Computed values

When Ac2 Cu1 O1 P2 [C2/m, #12] is calculated with r2SCAN shifted to the HSE06 gap, the computed onset above band gap is 0.21 eV, the onset of direct absorption at 10 per μm is 1.81 eV, the direct absorption at 589 nm is 20 per μm and the efficiency of an ideal solar cell 0.5 μm thick by direct absorption is 11.4 %. We ran r²SCAN on TiAl3-type TaPd3 and found that its highest mode slope is 2.0 cm-1/GPa, its highest mode Gruneisen parameter is 2.12, its least Gruneisen parameter of modes from 50 cm-1 is 2.12 and its bulk modulus is 230 GPa. We ran r²SCAN on Pd8AlGe2 [Immm] and found that its colour CIELAB (L*) is 82, its colour CIELAB (a*) is 0.00, its colour CIELAB (b*) is 2 and its colour CIELAB (C*) is 2. We ran r²SCAN on the 119Sn Mössbauer effect in Co1 O3 Sn1 [R3c, #161] and found that its isomer shift against CaSnO3 or SnO2 (Sn) is 0.20 mm/s, its quadrupole splitting (Sn) is -0.17 mm/s, its field gradient Vzz (Sn) is 2.09 ×10²¹ V/m² and its field gradient's asymmetry (Sn) is 0.00. When MnPtSe4 [P2/m] is calculated with r2SCAN+rVV10, the nearest neighbours (Mn–Se) is 2.49 Å and the nearest neighbours (Pt–Se) is 2.51 Å. We ran r²SCAN on C1 Cr1 Y2 Zn1 [P4/mmm, #123] and found that its net moment is 0.48 μB per atom. We ran revTPSS on Ni2TiIn [Fm-3m] and found that its energy of formation is -0.38 eV per atom. Measurements on Ni2TiIn (Fm-3m) find a formation enthalpy of -114 kJ/mol, or -0.295 eV per atom (by high-temperature direct reaction calorimetry). We ran r²SCAN on CaAg2P4O12 [P4/nbm] (at 600 K) and found that its lattice thermal conductivity is 1.2 W/(m K), its isotopically pure lattice thermal conductivity is 1.2 W/(m K), its lattice thermal conductivity in 100 nm grains is 1.1 W/(m K), its lattice thermal diffusivity is 0.42 mm²/s, its isochoric heat capacity is 2.81 MJ/(m³ K) and its heat capacity weighted anharmonic linewidth percent of frequency is 6.2. We ran r2SCAN with hybrid band edges on the a-Ba2Ta2O7/Si interface (remark: a learned potential made the glass; this method failed its lab check) and found that its electron barrier is 1.312 eV and its hole barrier is 3.787 eV. When mobile holes (h⁺) in Li1 S2 Sc1 [R-3m, #166] is calculated with HSE06+SOC, the Seebeck coefficient at 900 K (doping 1e+18 per cm³) is 739 μV/K, the Seebeck coefficient at 900 K (doping 1e+19 per cm³) is 541 μV/K, the Seebeck coefficient at 900 K (doping 1e+20 per cm³) is 344 μV/K and the Seebeck coefficient at 900 K (doping 1e+21 per cm³) is 158 μV/K. When Mg4 N8 Nb3 Sc1 [R-3m, #166] is calculated with r²SCAN, the unscreened plasma energy of free electrons is 3.82 eV, the least unscreened plasma energy over polarisations is 2.71 eV, the lowest plasmon is 1.57 eV, the width of clear window above plasmon is 0.84 eV, the sunlight absorbed by an opaque piece is 63 % and the daylight through a 10 nm film is 82 %. When Ti2WB2 [P4/mbm] is calculated with revTPSS, the density of states within about 0.2 eV of the Fermi level is 0.450 states/eV per atom. We ran r²SCAN on Ba2 Bi1 Ir1 O6 [P-1, #2] and found that its volume is 15.3 Å³ per atom. We ran r²SCAN on Ga3 Ti4 Zn1 [Fmmm, #69] and found that its electrons per atom (filled shells, Ga 4p) is 2.6 and its band centre from the Fermi level (filled shells, Ga 4p) is -3.08 eV. We ran r2SCAN+rVV10 on F7 In3 Se1 [P3m1, #156] and found that its bulk over shear modulus is 2.16, its longitudinal sound speed is 2.67 km/s, its transverse sound speed is 1.43 km/s, its mean sound speed is 1.60 km/s, its Debye temperature is 173 K and its minimum lattice thermal conductivity is 0.41 W/(m K). We ran GGA-PBEsol on ordered W0.375Mo0.625 [P4mm, #99] (with the lattice vectors of Ta3Mo5) and found that its resistivity from phonons at 300 K (in the basal plane) is 6.898 μΩ cm, its resistivity from phonons at 300 K (along c) is 8.479 μΩ cm, its electron-phonon coupling constant λ is 0.384 and its electrons' mean free path at 300 K is 11.72 nm. When Mn3 Nb2 Si1 [P6_3/mmc, #194] is calculated with r²SCAN, the colour CIELAB (L*) is 81, the colour CIELAB (a*) is 2, the colour CIELAB (b*) is 2 and the colour CIELAB (C*) is 3. We ran r2SCAN+U on Cr1 Fe1 O12 V4 [C2, #5] and found that its site moments (Fe) is 3.97 μB and its site moments (Cr) is -2.36 μB. When Sb_i diffusion in Ga1 In1 O4 Zn1 [P2/m, #10] (ordered crystalline, 3+ charge state) is calculated with r²SCAN (remark: In r2SCAN a form with the displaced host atom further from the guest, or the host further rearranged, lies up to 0.3 eV below the lowest compact form), the migration barrier (along [0 1 0]) is 1.53 eV and the upper bound on the migration barrier (within the (0 0 1) plane) is 1.65 eV. We ran r2SCAN+rVV10 on Al1 La3 S6 [Cmc2_1, #36] and found that its rms displacement at 298 K (S, a) is 0.099 Å, its rms displacement at 298 K (S, b) is 0.101 Å and its rms displacement at 298 K (S, c) is 0.096 Å. When Ca2 Cu2 La1 Sc1 Se6 [Pm, #6] (superlattice, 1/1 stacking) is calculated with GGA-PBEsol (remark: doubtful), the mean electron mass is 0.49 electron masses. We ran r²SCAN on Ba1 O8 Sr2 V2 [R-3m, #166] and found that its energy above hull is 0.0 meV/atom, its cohesive energy is 6.03 eV/atom and its density is 4.77 g/cm³. We ran r²SCAN on BaCa4Co2N4 [P4/ncc] (at 600 K) and found that its frequency below which heat is carried in 100 nm grains (50%) is 63 cm-1 and its frequency below which heat is carried in 100 nm grains (90%) is 172 cm-1. When As on Ge's site in Ge4SeS3 [P-1] (site 2i at 0.11 0.25 0.12) is calculated with r2SCAN+rVV10 with HSE06 band edges, the zero phonon line (electron capture at charge 0) is 0.82 eV, the relaxation energy (electron capture at charge 0) is 0.72 eV, the mean phonon energy (electron capture at charge 0) is 12 meV, the lower bound on the Huang Rhys factor (electron capture at charge 0) is 61.3 and the classical barrier to nonradiative capture (electron capture at charge 0) is 0.00 eV.